composition	unit cell volume (measured) [Å³]
EuMgPd (Pnma, Z = 4, diffraction)	287.5
CsAg2BiS3 (P21/c, 28 atoms per cell, diffraction)	737.6